According to RPA+ on HSE06's orbitals, Ga(i) diffusion in corundum Al2O3 (q=+3) (remark: this method missed its lab check) has a migration barrier (in all three dimensions) of 2.85 eV. At the DFT-r2SCAN level, KAlF4 [No. 127] shows a volume of 13.0 Å³ per atom. When it is measured, the volume is 13.05 Å³/atom (diffraction). According to r2SCAN+rVV10, the Fe3Al2Si4 (010) (Cmcm)/InBO3 (10-14) (R-3c) interface (remark: this method failed a lab check: work of separation) has a work of separation of 1.80 J/m². According to DFT-r2SCAN, RaSr2RhO5 [No. 71] has a formation energy of -2.38 eV per atom. At the DFT-r2SCAN level, a LiGeTaO5(001) slab [No. 15] (terminated by a half layer of LiGeO, with O beneath, from the bulk band edges) shows a surface electron affinity of 3.37 eV. According to DFT-r2SCAN, W2Si [No. 70] has a shear modulus of 162 GPa, a Young's modulus of 412 GPa, a Poisson ratio of 0.27, a density of 15.2 g/cm³, a hydrostatic bulk modulus of 300 GPa and a universal anisotropy index of 0.04. At the MS0 level, RbK2H2F [No. 139] shows a calculated band gap of 4.51 eV. At the HSE06 + SOC level, AgCuGa2O4 [No. 187] shows a undoped conductivity over relaxation time (900 K) of 0.00044 ×10¹⁸ per Ω m s. According to DFT-HSE06, NaMg2(SeO3)2(OH) [Pnma] has a calculated band gap of 6.03 eV. According to r2SCAN+rVV10 with HSE06 band edges, the LiCl (100) (Fm-3m)/Cu2ZnGeS4 (110) (I-42m) heterojunction, coincidence cell 2 has a valence offset (film less substrate) of -2.55 eV and a conduction offset (film less substrate) of 3.68 eV. According to DFT-r2SCAN, the (02-21) surface of Fe8Co3Ni [P-3m1] has a work function of 4.86 eV. According to r2SCAN+U+rVV10, CuCdF4 [No. 140] has a bulk modulus of 109 GPa. At the r2SCAN+rVV10 level, KLi2AcBi2 [P-3m1] shows a mean electron effective mass of 0.64 electron masses. At the r2SCAN+D4 level, W26S53 [No. 8] shows a net magnetic moment of 0.00 μB per atom. According to MN15-L, LiAgC2 [No. 187] (ε_biax = +3% in the (0001) plane, all other strains zero) has a calculated smallest direct gap of 2.574 eV. According to r2SCAN with HSE06 band edges, Pb-site Ce in Pb2ZrTiO6 [R3m] (3a site at x = 0, y = 0, z = 0.5, growth conditions giving the lowest defect formation energy) (remark: further charges may be stable) has a formation energy with Fermi level in mid gap of 0.29 eV.